1. cubic F$_{6}$GeRb$_{2}$: hybrid DFT (HSE06) theoretical band-gap energy 8.76 eV
2. nickel boride NiB (Pnma): DFT (r2SCAN) mean vibrational wavenumber of the Ni sublattice 208 cm⁻¹, mean vibrational wavenumber of the B sublattice 555 cm⁻¹
3. F$_{3}$OV (P2$_{1}$/c): r²SCAN+rVV10 formation energy -2.86 eV/atom
4. CaGeO3 (I41/a): DFT (r2SCAN) modulus of elasticity in shear 67 GPa, Young's modulus E 172 GPa; vs experimental value: CaGeO3 (perovskite, Pnma): shear modulus = 109 GPa (isotropic aggregate)
5. terbium rhodium silicide TbRhSi$_{3}$ (I4mm), electrons in the conduction band: hybrid DFT (HSE06) Seebeck coefficient S at T = 900 K and doping concentration 1e+18 cm⁻³ 4 μV K⁻¹, Seebeck coefficient S at T = 900 K and doping concentration 1e+19 cm⁻³ 4 μV K⁻¹, Seebeck coefficient S at T = 900 K and doping concentration 1e+20 cm⁻³ 4 μV K⁻¹, Seebeck coefficient S at T = 900 K and doping concentration 1e+21 cm⁻³ 5 μV K⁻¹
6. Pd(NH$_{3}$)$_{4}$Cl$_{2}$·4NH$_{3}$ (P2$_{1}$/c): r²SCAN + spin-orbit coupling SOC-induced valence-band spin splitting 0.00 meV, spin-splitting parameter α of the valence band 0.00 eV Å, conduction-electron spin splitting 0.00 meV, coefficient α of the linear-in-k spin splitting in the conduction band 0.00 eV Å
7. scandium aluminum nitride ScAlN$_{2}$ (P$\bar{4}$m2), +2% biaxial strain in the (110) plane: AM05 theoretical band-gap energy 2.14 eV
8. rubidium chromium fluoride RbCrF$_{6}$ (R$\bar{3}$): PBEsol+DMFT at 600 K magnetic-ion contribution to the states at the poorer edge of the DMFT gap (0 if there is no gap or a wide band sets it) 0.00 %
9. Ti$_{3}$Zn intermetallic (Pm$\bar{3}$n): DFT (r2SCAN) Ti 3d partial density of states at the Fermi level per eV per Ti atom 1.10, Zn 3d partial density of states at the Fermi level per eV per Zn atom 0.023
10. Fe$_{5}$Ni$_{2}$Pt intermetallic (I4/mmm): DFT (r2SCAN) C11 219 GPa, C12 213 GPa, C13 147 GPa, C33 268 GPa, C44 61.9 GPa, C66 118 GPa
11. KHoTe4 (P4/nbm): G0W0 from r²SCAN (remark: 4f levels left out) theoretical G0W0 band gap 0.95 eV
12. lanthanum silver indium oxide LaAg$_{2}$InO$_{4}$ (P$\bar{3}$m1): DFT (LDA) (remark: without LO-TO splitting) highest optical phonon frequency at Γ 654 cm⁻¹
13. lithium silver bismuth fluoride Li$_{2}$AgBiF$_{6}$ (R3): r²SCAN shifted to the HSE06 gap ordinary index n$_{o}$ at 589 nm (E ⊥ c) 1.71, refractive index n in the crystallographic c direction at λ = 589 nm 1.69
14. ZrSe$_{1.848}$O$_{0.152}$ (P$\bar{3}$m1), statistically disordered mixed crystal: r²SCAN+rVV10 alloy formation energy relative to the end members 13.5 meV/atom, mixing enthalpy interaction parameter 0.289 eV per shared site, crystallographic density D$_{x}$ 5.27 g/cm3, volume expansion relative to Vegard's rule 2.4 %
15. strontium scandium sulfide SrSc$_{4}$S$_{6}$ (Cmcm): DFT (r2SCAN) unscreened free-electron (Drude) plasma energy 2.63 eV, lowest bare plasma energy over all polarisations 0.83 eV, lowest volume plasmon energy E$_{p}$ 1.52 eV, energy width of the transparent range above the plasmon 0.00 eV, solar absorptance at zero transmittance 67 %, daylight transmittance of a 10 nm film 85 %
16. Bi$_{2}$GeO$_{5}$ (Cm): DFT (r2SCAN) E$_{hull}$ 117 meV/atom, cohesive energy E$_{c}$ 4.25 eV/atom, crystallographic density D$_{x}$ 7.28 g/cm3, formation energy with SOC -1.312 eV/atom
17. Mg$_{2}$TaPd$_{9}$ intermetallic (P4/mmm): DFT (r2SCAN) formation energy -0.51 eV/atom
18. As$_{5}$Ca$_{8}$P (I$\bar{4}$): r²SCAN+rVV10 (remark: metallic, and in good metals electrons carry most of the heat) Pugh's ratio B/G 1.90, longitudinal wave velocity 5.00 km s⁻¹, transverse speed of sound 2.78 km s⁻¹, average sound velocity 3.09 km s⁻¹, Θ$_{D}$ 316 K, κ$_{L}$,min 0.69 W/m·K
19. AgBBeCdS$_{4}$ (I$\bar{4}$), Pd-on-Ag substitution (PdAg): r²SCAN+rVV10, against HSE06's band edges donor CTL below the CB minimum 2.59 eV, acceptor charge transition level referenced to the VBM 1.95 eV, depth ΔE of the deepest defect level from the closer of E$_{c}$ and E$_{v}$ 1.26 eV, peak position of the acceptor luminescence band 1.53 eV, classical capture barrier 1.36 eV
20. Li2CN2 (I4/mmm), O on N's site, in the growth that favours it most: r²SCAN with HSE06 band edges energy of formation for net charge +1 with the electron chemical potential at the VBM -0.21 eV, energy of formation for net charge 0 with the electron chemical potential at the VBM 2.67 eV, energy of formation for net charge -1 with the electron chemical potential at the VBM 6.25 eV
21. GdAg6O8Cl (Fm-3m): DFT (r2SCAN) ratio of absorption cross-section to particle volume for a small sphere suspended in water at wavelengths of 400 to 700 nm 18 μm²/μm³, ratio of absorption cross-section to particle volume for a small sphere suspended in water at wavelengths of 700 to 1350 nm 12 μm²/μm³
22. Ge$_{2}$Hf$_{2}$Ni$_{4}$ScSi$_{2}$ (Immm): DFT (r2SCAN) formation energy -0.84 eV/atom
23. BiNSr$_{4}$Te (I4mm), p-type transport: r²SCAN + spin-orbit coupling (remark: The undoped crystal's own electrons and holes change the coefficient by 10 μV/K or more up to 10¹⁸ per cm³ at 900 K, and the second set's often at heavier doping and lower temperature too. Those values hang on the gap, and on giving electrons and holes the same relaxation time. r2SCAN usually makes a gap too narrow. HSE06 gives these bands a gap of 0.94 eV) Seebeck coefficient S at T = 900 K and doping concentration 1e+18 cm⁻³ 282 μV K⁻¹, Seebeck coefficient S at T = 900 K and doping concentration 1e+19 cm⁻³ 405 μV K⁻¹, Seebeck coefficient S at T = 900 K and doping concentration 1e+20 cm⁻³ 229 μV K⁻¹, Seebeck coefficient S at T = 900 K and doping concentration 1e+21 cm⁻³ 107 μV K⁻¹
24. MoRhIr$_{2}$ intermetallic (Ama2): DFT (r2SCAN) average Bader volume per Mo atom 11.8 Å³, average Bader volume per Rh atom 13.9 Å³, average Bader volume per Ir atom 15.6 Å³
25. BaBiLaNiO$_{6}$ (P1): r²SCAN+U C44 67.1 GPa, C55 66.4 GPa, C66 52.8 GPa, C14 1.0 GPa, C15 -7.4 GPa, C16 4.7 GPa
26. L12 CrPt$_{3}$: hybrid DFT (HSE06) N(E) within ~0.4 eV of E$_{F}$ 0.908 states/eV per atom, spin polarisation near the Fermi level 42.08 %, largest on-site spin moment 3.396 Bohr magnetons; vs experimental value: ordered moment = 2.88 μB (for Cr, polarized neutron diffraction)
27. KCo2PdCl8 (P-1): r²SCAN+U+rVV10 shifted to the HSE06 gap real part of the refractive index at 589 nm with the electric field 50° off the b axis 2.24, refractive index (589 nm, 34° from c) 2.50, RI at 589 nm (vibration direction 37° from a) 2.47
28. ZrNb$_{5}$Ru$_{6}$ intermetallic (P2/m): DFT (r2SCAN) V$_{zz}$(Zr) 2.07 ×10²¹ V/m², EFG asymmetry (Zr) 0.83, unsigned quadrupole coupling constant (QCC) of Zr 8.82 MHz, maximum zirconium nuclear quadrupole resonance (NQR) frequency 2.40 MHz
29. AgBHf$_{2}$O$_{6}$ (P$\bar{1}$): DFT (r2SCAN) formation energy -2.88 eV/atom
30. B$_{2}$S$_{4}$Sr (R$\bar{3}$), p-type transport: HSE06 + spin-orbit coupling Seebeck coefficient S at T = 600 K and doping concentration 1e+18 cm⁻³ 766 μV K⁻¹, Seebeck coefficient S at T = 600 K and doping concentration 1e+19 cm⁻³ 568 μV K⁻¹, Seebeck coefficient S at T = 600 K and doping concentration 1e+20 cm⁻³ 370 μV K⁻¹, Seebeck coefficient S at T = 600 K and doping concentration 1e+21 cm⁻³ 176 μV K⁻¹
31. LiO$_{9}$P$_{3}$Pb (P$\bar{1}$), at 300 K: DFT (r2SCAN) κ$_{ph}$ ∥ b 1.1 W/m·K, c-axis lattice thermal conductivity 0.90 W/m·K
32. RbK₃Na₂Cl₆ (C2/m, no. 12): r²SCAN+rVV10 VB1–VB2 splitting 0.00 eV